CsNbO3 [R3m] was studied in PBEsol, where its volume equals 15 Å³ per atom. When CsNbO3 (P21/c) is measured, the volume is 18.67 Å³/atom (diffraction).